ZrPd2Ga (space group Fm-3m) by DFT (r2SCAN) (remark: without LO-TO splitting) => highest Γ-point phonon frequency 181 cm⁻¹
Pt₂AgAu (space group R3̄m) by DFT (r2SCAN) => electric field gradient (EFG) Vzz at silver nuclei -5.38 ×10²¹ V/m², quadrupole asymmetry parameter for silver 0.00
lithium hexafluoroaurate (space group R3̄) by DFT (r2SCAN) => electric field gradient (EFG) Vzz at lithium nuclei -0.025 ×10²¹ V/m², quadrupole asymmetry parameter for lithium 0.00, abs(CQ) for Li 0.024 MHz, frequency of the uppermost Li NQR line 0.012 MHz, electric field gradient (EFG) Vzz at fluorine nuclei 29.3 ×10²¹ V/m², quadrupole asymmetry parameter for fluorine 0.06
Li₈Sm₇Ge₁₀ (space group Cmmm) by DFT (r2SCAN) => volume 19.8 Å3/atom [measured: volume 19.68 Å³/atom (200 K, diffraction)]
ZnIn₂Te₂Se₂ (space group C2) by r2SCAN and r2SCAN+rVV10 (remark: signs depend on the cell's orientation) => r12^el -5.00 pm/V, r61^el -5.54 pm/V, r43^el 3.37 pm/V, r32^el 3.35 pm/V, r22^el -0.48 pm/V, r41^el 0.13 pm/V
Hf3Zr2S6Se4 (space group P3m1), at 2 GPa by PET-OMat-S+D3(BJ) (machine-learned potential) => volume 21.7 Å3/atom
SrY₂F₈ (space group C2/m), n-type carriers by HSE06 + spin-orbit coupling => highest power factor normalised by the relaxation time at 300 K 3.6 ×10¹⁰ W/(m K² s), highest power factor normalised by the relaxation time at 600 K 9.2 ×10¹⁰ W/(m K² s), highest power factor normalised by the relaxation time at 900 K 15 ×10¹⁰ W/(m K² s)
Y₄SiAsSe₂ (space group P2/m) by DFT (r2SCAN) => shear modulus 51.8 GPa, modulus of elasticity in tension 127 GPa, Poisson's ratio ν 0.22, crystal density 5.19 g cm⁻³, bulk modulus under hydrostatic loading 76.5 GPa, A^U 0.51
Mg₅PdAu₆ (space group Immm) by DFT (r2SCAN) => imaginary part of the interband dielectric function at 3 eV 5.6, imaginary part of the interband dielectric function at 5 eV 3.3
CdCr₂Te₂ (space group P4̄m2) by DFT (r2SCAN) => heat of formation -0.11 eV atom⁻¹
RbMg₄Bi₂As (space group P4/mmm) by r2SCAN+rVV10 => VB1–VB2 splitting 0.11 eV
lanthanum monogermanide (space group Cmcm), (041) surface plane by DFT (r2SCAN) => specific surface energy 0.88 J/m²
monoclinic gallium(III) oxide by r2SCAN shifted to the HSE06 gap => index of refraction at 589 nm along a principal axis tilted 6° from a 1.88, refractive index (589 nm, nearly ⊥ ab plane) 1.89, refractive index along the b axis at 589 nm 1.90 [measured: refractive index 1.95 (β, at 800 nm, approximate, anisotropy very small)]
NaNpO4 (space group Cmmm) by DFT (r2SCAN) => conduction-band density-of-states effective mass 23 m0, Nc at 300 K 2.8e+21 cm^-3, energy difference between the first and second conduction bands 0.00 eV, effective mass of holes 4.3 m0, hole DOS mass mdh 5.5 m0, effective density of states for holes at T = 300 K 3.2e+20 cm^-3
calcium metagermanate perovskite (space group Pnma), Ca(Ge) center by DD-RSH-CAM (remark: further charges may be stable) => (−/2−) CTL above the VBM 2.07 eV, (−/2−) CTL below the CBM 3.10 eV
Y₂SbTe (space group P4/mmm), (110) surface plane, d_slab = 18.3 Å by HISS+SOC => calculated band gap 0.00 eV
Y10RuAg3 (space group P63/mmc) by DFT (r2SCAN) => nearest-neighbour Y–Ru distance 2.76 angstrom, nearest-neighbour Y–Ag distance 3.08 angstrom
MgY₂Te₄ (space group R3̄m), in the MgBi₂Te₄ lattice by HSE06+D3 => softest optical mode frequency at q = 0 (negative if unstable) 31.50 cm⁻¹
NaPbFeO₄ (space group Pmc2₁) by r2SCAN+U => electron mass parallel to the c-axis 0.34 m0, effective electron mass in the a direction 0.34 m0, me*[010] 0.35 m0
HfSnS₃ (space group Pnma), Sn(Hf) center, at the defect's most favorable μ limit by r2SCAN+rVV10 with HSE06 band edges => defect formation energy at the valence band maximum (q = 0) 0.33 eV, defect formation energy at the valence band maximum (q = -1) 1.64 eV, defect formation energy at the valence band maximum (q = -2) 3.02 eV
Cu₃Sn₂Bi (space group P6₃/mmc) by DFT (r2SCAN) => volume 19.6 Å3/atom
SrV₁₀O₁₅ (space group Cmce), uniaxial [010] strain of +3% by DFT (PBEsol) => largest atomic spin magnetic moment 1.175 Bohr magnetons, strain energy per atom 6.035 meV/atom, stress along the uniaxial loading direction (positive for tension) 5.769 GPa
AgSiBO₄ (space group I4̄), at T = 600 K by DFT (r2SCAN) => lattice contribution to the thermal conductivity parallel to a 4.4 W/m-K, lattice thermal conductivity along the b axis 4.4 W/m-K, lattice thermal conductivity along [001] 3.5 W/m-K
ZrPd2P2 (space group P-3m1) by DFT (r2SCAN) => mean Bader basin volume V_Bader of Zr 13.6 Å3, mean Bader basin volume V_Bader of Pd 17.0 Å3, mean Bader basin volume V_Bader of P 17.6 Å3